In the lab, Fe2GeMn (alloy, P63/mmc) shows a saturation moment per atom of 1.275 μB (10 K, SQUID magnetometry up to 5 T). r²SCAN predicts that Fe2GeMn [F-43m, #216] has a magnetisation of 1.96 T and a spin polarisation at Fermi level of -33 %.

r²SCAN predicts that AgAl4Pd3Y2 [P-4m2, #115] has an electrons per atom (filled shells, Al 3p) of 2.3 and a band centre from the Fermi level (filled shells, Al 3p) of -2.80 eV.